Computed values

Crystal & Symmetry & System & expt. & Functional & Remark & Result \\
\hline
Lu0.25Tb0.75VO4 & I4_1/amd & random alloy & - & r2SCAN & - & mean atomic volume 13.3 Å3/atom \\
BaWCu2 & P-3m1 & - & - & r2SCAN & the magnetic order is undecided & maximum local magnetic moment 0.21 μ_B; μ0M 0.00 T; magnitude of the spin polarisation P at the Fermi energy 0.00 %; energy change from FM to the most stable non-FM ordering 0.0 meV per magnetic atom \\
RbV4O10 & P2_1/m & - & - & r2SCAN & - & computed minimum direct band gap 0.10 eV \\
Ti6C2N & P42/mnm & (210) surface & - & RPBE & - & energy of hydrogen adsorption with the revised Perdew–Burke–Ernzerhof (RPBE) functional -1.27 eV \\
Ti3W6Co & P4/mmm & double counting: fixed, bands: pbesol, kelvin: 600 & - & PBEsol+DMFT at 600 K with a fixed double counting & - & magnetic-ion character at the poorer band edge in DMFT, set to 0 if gapless or if a wide band determines the gap 0.00 % \\
Ca2ZrPbO6 & P2_1/c & - & - & r2SCAN+rVV10 & - & electron effective mass 0.54 m_e \\
Rh5Cu2GaB2 & P4/mbm & - & - & r2SCAN & - & 4p orbital population per Ga atom (occupied states) 2.2; Ga 4p-band center vs. EF (occupied states) -3.93 eV; 2p orbital population per B atom (occupied states) 2.3; B 2p-band center vs. EF (occupied states) -4.73 eV \\
ScRuCuAl & Pmmm & - & - & r2SCAN & - & average interband ε₂ between 800 and 2500 nm 21 \\
Th2H2TeSe2 & R-3m & - & - & r2SCAN+rVV10 & - & E_hull 32 meV/atom; cohesive energy Ec 5.05 eV per atom; volumetric mass density 7.71 g/cm³; heat of formation with spin-orbit effects included -1.442 eV per atom \\
Ba3RhIn3 & C2/m & - & - & r2SCAN & - & intraband plasma frequency 2.52 eV; rms Fermi velocity ⟨v_F²⟩^(1/2) 3.89 ×10⁵ m/s; interconnect figure of merit ρλ 31.5 ×10⁻¹⁶ Ω m²; ωp,min 1.44 eV; ωp,max 3.74 eV; resistivity scaling figure of merit ρλ for the best axis 15.0 ×10⁻¹⁶ Ω m² \\
AgMgAuGeTe4 & I-4 & - & - & r2SCAN & - & net magnetic moment μ 0.00 Bohr magnetons per atom \\
Gd3Y13O24 & P1 & - & - & r2SCAN & - & E_hull 1 meV/atom; cohesive energy Ec 7.19 eV per atom; volumetric mass density 5.54 g/cm³ \\
RbSO2F & P2_1/m & - & - & r2SCAN & - & me*[100] 0.67 m_e; electron effective mass along b 12 m_e \\
amorphous Hf0.85Lu0.09Si0.06O0.78N0.78 & - & - & - & r2SCAN+rVV10 & a learned potential made the glass & clamped-ion relative permittivity 5.75; static relative permittivity 23.1 \\
Pb2Se11 & P2_1 & - & - & HSE06 & - & computed Eg 1.64 eV \\
La3BiSn4O14 & R-3m & - & - & r2SCAN & - & C11 282 GPa; C12 117 GPa; C13 116 GPa; C33 297 GPa; C44 82.4 GPa; C14 3.1 GPa \\
wurtzite AlSb & - & - & - & r2SCAN+rVV10 & - & 3p orbital population per Al atom (occupied states) 1.9; 5s orbital population per Sb atom (occupied states) 1.4; band center ε_5s − E_VBM of occupied Sb states -9.56 eV; 5p orbital population per Sb atom (occupied states) 3.6; band center ε_5p − E_VBM of occupied Sb states -2.67 eV \\
PtSi & Cmcm & - & PtSi (Pnma): plasma energy 3.69 eV (film, IR ellipsometry) & r2SCAN & - & intraband plasma frequency 4.25 eV; rms Fermi velocity ⟨v_F²⟩^(1/2) 6.48 ×10⁵ m/s; interconnect figure of merit ρλ 19.9 ×10⁻¹⁶ Ω m²; ωp,min 3.68 eV; ωp,max 4.90 eV; resistivity scaling figure of merit ρλ for the best axis 15.6 ×10⁻¹⁶ Ω m² \\
Rb3Tb3ZrS8 & R-3m & - & - & r2SCAN+rVV10 shifted to the HSE06 gap & - & static index of refraction (electronic only) 2.21; electronic dielectric constant 4.88; n at 589 nm 2.35; zero-frequency electronic birefringence Δn(0) 0.146; optical birefringence at 589 nm 0.197; lowest photon energy with direct absorption coefficient α_dir ≥ 1 μm⁻¹ 3.03 eV \\
La2PdAu3Ge4 & P4mm & - & - & r2SCAN & - & intraband plasma frequency 4.37 eV; rms Fermi velocity ⟨v_F²⟩^(1/2) 6.14 ×10⁵ m/s; interconnect figure of merit ρλ 17.2 ×10⁻¹⁶ Ω m²; ωp,min 3.17 eV; ωp,max 4.86 eV; resistivity scaling figure of merit ρλ for the best axis 14.2 ×10⁻¹⁶ Ω m² \\
Sc3BiSe4Te2 & Cm & - & - & optB88-vdW & doubtful: it includes the strain energy of another functional's geometry & heat of formation -1.27 eV per atom \\
MgCu2 & Fd-3m & - & - & r2SCAN & - & free-carrier plasma energy without interband screening 7.70 eV; energy of the lowest-lying plasmon 11.10 eV; plasmonic quality factor −ε1/ε2 at 633 nm 1.5; solar absorptance of an opaque sample 18 %; visible light transmittance of a 10 nm film 38 %; average interband ε₂ between 800 and 2500 nm 21 \\
BaIn2P2 & P2_1/m & - & - & r2SCAN+rVV10 & - & bulk modulus B0 47 GPa \\
Zr2NiAs & P2_1/m & - & - & r2SCAN+rVV10 & - & heat of formation -0.95 eV per atom \\
Co8TiMn3Ga4 & Pm-3m & - & - & SevenNet-0 (machine-learned potential) & - & heat of formation -0.32 eV per atom \\
Co5CrO12 & P-1 & - & - & r2SCAN+U+rVV10 & - & average Bader volume of Co 6.7 Å³; average Bader volume of Cr 6.7 Å³; average Bader volume of O 11.6 Å³ \\
Mo2C & P-3m1 & - & - & BEEF-vdW & - & lowest zone-centre optic mode frequency (negative when imaginary) 189.1 cm-1 \\
ordered MgTe0.5Se0.5 & R3m & Mg-site Cu & - & r2SCAN+rVV10, against HSE06's band edges & - & defect donor level below the conduction band edge 2.50 eV; acceptor level above the VBM 1.12 eV; ionization energy of the deepest defect level, measured from the nearer band edge 1.12 eV \\
α-SnWO4(010) covered by tetragonal SnO2(101) & - & - & - & r2SCAN+rVV10 & - & interfacial work of separation 0.90 J m⁻²; shortest interfacial contact distance 2.01 Å \\
CuPt-ordered InAs0.5P0.5 (11-20) surface & R3m & terminated by In2AsP over In2AsP, from the bulk band edges & - & HSE06 & - & CBM depth below vacuum 4.47 eV \\
Ta3V8W & P3m1 & - & - & r2SCAN & - & average interband ε₂ between 800 and 2500 nm 47 \\
Ba5Ga5Sn & P-6m2 & - & - & r2SCAN & - & volume-specific absorption cross-section σ_abs/V of a small sphere in H₂O (400–700 nm) 14 μm²/μm³; volume-specific absorption cross-section σ_abs/V of a small sphere in H₂O (700–1350 nm) 4.8 μm²/μm³ \\